{"compound": "Sc₂InN", "space_group": "No. 194", "method": "DFT-r2SCAN", "formation energy [eV/atom]": -1.33}
{"compound": "pyrite-type GeN₂", "system": "+1% biaxial strain in the (001) plane", "method": "PET-OMAD-S (machine-learned potential)", "volume [Å³/atom]": 8.7}
{"compound": "double perovskite Sr₂ScTaO₆", "space_group": "No. 14", "method": "DFT-r2SCAN", "distance to the next valence band [eV]": 0.00}
{"compound": "TlAg₃MnSe₄", "space_group": "No. 215", "method": "r2SCAN+rVV10", "band centre from the Fermi level (filled shells, Mn 3d) [eV]": -2.79, "electrons per atom (filled shells, Se 4p)": 4.7, "band centre from the Fermi level (filled shells, Se 4p) [eV]": -2.86}
{"compound": "Ba₂Ir₃InSn₄", "space_group": "No. 115", "system": "193Ir Mössbauer spectrum", "method": "DFT-r2SCAN", "mean isomer shift against Ir metal [mm/s]": -0.18}
{"compound": "pyrochlore bismuth zirconate", "method": "DFT-r2SCAN", "bulk modulus [GPa]": 166}
{"compound": "Tb₂PtAl₆Si₄", "space_group": "No. 166", "method": "DFT-r2SCAN", "electrons per atom (filled shells, Si 3p)": 3.2, "band centre from the Fermi level (filled shells, Si 3p) [eV]": -3.30}
{"compound": "La3GeN2", "space_group": "I4/mmm", "method": "WC", "remark": "doubtful: it includes the strain energy of another functional's geometry", "formation energy [eV/atom]": -1.17}
{"compound": "rocksalt barium oxide", "system": "interstitial hydrogen atom", "method": "r2SCAN with HSE06 band edges", "transition level above valence band (+1/-1) [eV]": 2.75, "transition level below conduction band (+1/-1) [eV]": 0.57}
{"compound": "Ba3O2(O2)", "space_group": "P4/nmm", "method": "DFT-r2SCAN", "density [g/cm³]": 5.81, "energy above competing phases [meV/atom]": 16, "cohesive energy [eV/atom]": 4.95}
{"compound": "SnS₂(0001) (P-3m1) covered by Nb₃Te₄(11-20) (P6₃/m)", "method": "r2SCAN+rVV10", "remark": "this method failed a lab check: work of separation", "work of separation [J/m²]": 0.362}
{"compound": "Mg₂SCl₂", "space_group": "No. 164", "method": "a hybrid's calculation of manganese's light (HSE06 ΔSCF on r2SCAN+U's structure, scaled to measurement)", "energy of Mn²⁺'s emission [eV]": 1.868}
{"compound": "BaGdF5", "space_group": "C2/c", "method": "DFT-r2SCAN", "rms displacement at 298 K (Ba, a) [Å]": 0.086, "rms displacement at 298 K (Ba, b) [Å]": 0.095, "rms displacement at 298 K (Ba, c) [Å]": 0.102, "rms displacement at 298 K (Gd, a) [Å]": 0.077, "rms displacement at 298 K (Gd, b) [Å]": 0.079, "rms displacement at 298 K (Gd, c) [Å]": 0.077}
{"compound": "HgGeSe", "space_group": "No. 11", "method": "r2SCAN+rVV10", "elastic constant (C44) [GPa]": 5.2, "elastic constant (C55) [GPa]": 5.7, "elastic constant (C66) [GPa]": 35.6, "elastic constant (C15) [GPa]": 2.5, "elastic constant (C25) [GPa]": 1.8, "elastic constant (C35) [GPa]": -1.3}
{"compound": "lithium fluorosulfonate", "space_group": "No. 12", "method": "DFT-HSE06", "calculated band gap [eV]": 8.18}
{"compound": "ordered LiTe₀.₅S₁.₅", "space_group": "No. 14", "method": "DFT-r2SCAN", "mean longitudinal polar phonon [meV]": 36}
{"compound": "PuHBr₂", "space_group": "No. 194", "method": "r2SCAN+rVV10", "energy above hull [meV/atom]": 0.0, "cohesive energy [eV/atom]": 3.80, "density [g/cm³]": 7.18, "formation energy with spin-orbit coupling [eV/atom]": -1.531}
{"compound": "Ca₃Pd₈Ga", "space_group": "No. 160", "method": "DFT-r2SCAN", "permittivity at 633 nm (ε1)": -6.1, "permittivity at 633 nm (ε2)": 17}
{"compound": "Li₂Ag₂TiS₄", "space_group": "No. 121", "method": "DFT-r2SCAN", "energy above hull [meV/atom]": 8, "cohesive energy [eV/atom]": 3.89, "density [g/cm³]": 3.55}
{"compound": "SrLu₂F₈", "space_group": "No. 12", "method": "DFT-r2SCAN", "quadrupole coupling size (Lu) [MHz]": 889, "highest NQR line (Lu) [MHz]": 190}
{"compound": "(NH₃OH)₂SiF₆·2H₂O", "space_group": "No. 15", "method": "r2SCAN + SOC", "r2SCAN gap with the coupling [eV]": 7.15}
{"compound": "TiW₂AlC₂", "space_group": "No. 194", "method": "DFT-r2SCAN", "states at the Fermi level [per eV per atom]": 0.45}
{"compound": "Ag₂MgTiS₄", "space_group": "No. 82", "method": "DFT-r2SCAN", "energy above hull [meV/atom]": 27, "cohesive energy [eV/atom]": 3.99, "density [g/cm³]": 3.80}
{"compound": "indium sulfide iodide", "space_group": "No. 14", "method": "r2SCAN+rVV10", "nearest neighbours (In–S) [Å]": 2.48, "nearest neighbours (In–I) [Å]": 2.75}
{"compound": "Ce2Rh6H", "space_group": "Fm-3m", "method": "DFT-r2SCAN", "electrons per atom (filled shells, Ce 5d)": 2.6, "band centre from the Fermi level (filled shells, Ce 5d) [eV]": -3.07, "electrons per atom (filled shells, Ce 4f)": 1.0, "band centre from the Fermi level (filled shells, Ce 4f) [eV]": -1.70, "electrons per atom (filled shells, Rh 4d)": 8.2, "band centre from the Fermi level (filled shells, Rh 4d) [eV]": -2.54}
{"compound": "Ba₆AgP₂", "space_group": "No. 162", "method": "r2SCAN+rVV10", "volume [Å³/atom]": 47.7}
{"compound": "LaO(O2)", "space_group": "Cmcm", "system": "(010) surface", "method": "DFT-r2SCAN", "surface energy [J/m2]": 0.32}
{"compound": "amorphous Si4O5N2", "system": "interstitial F, mean over sites, Fermi level at the valence band's top, against F2 molecules", "method": "DFT-HSE06", "remark": "this method failed its lab check in oxides; a learned potential made the glass; HSE06 spreads holes too much in silica; the carrier often lies away from the defect", "formation energy (charge 0) [eV]": -1.41}
{"compound": "C₁₂H₂₀N₆O₂", "space_group": "No. 2", "method": "r2SCAN+rVV10", "mean electron effective mass [m_e]": 2.60}
{"compound": "Fe3ZnAl4", "space_group": "P4/mmm", "method": "DFT-r2SCAN", "field gradient Vzz (Zn) [×10²¹ V/m²]": 3.43, "field gradient's asymmetry (Zn)": 0.00, "quadrupole coupling size (Zn) [MHz]": 10.1, "highest NQR line (Zn) [MHz]": 3.04, "field gradient Vzz (Al) [×10²¹ V/m²]": 0.64, "field gradient's asymmetry (Al)": 0.79}
{"compound": "BaCaFe₄O₇", "space_group": "No. 9", "method": "r2SCAN+U", "nearest neighbours (Fe–O) [Å]": 1.86, "nearest neighbours (Ba–O) [Å]": 2.70}
{"compound": "BaLaAgTe₂S", "space_group": "No. 63", "system": "at 600 K", "method": "r2SCAN+rVV10", "lattice thermal conductivity [W/(m K)]": 0.98, "isotopically pure lattice thermal conductivity [W/(m K)]": 0.98, "lattice thermal conductivity in 100 nm grains [W/(m K)]": 0.81, "lattice thermal diffusivity [mm²/s]": 0.73, "isochoric heat capacity [MJ/(m³ K)]": 1.34, "heat capacity weighted anharmonic linewidth percent of frequency": 6.1}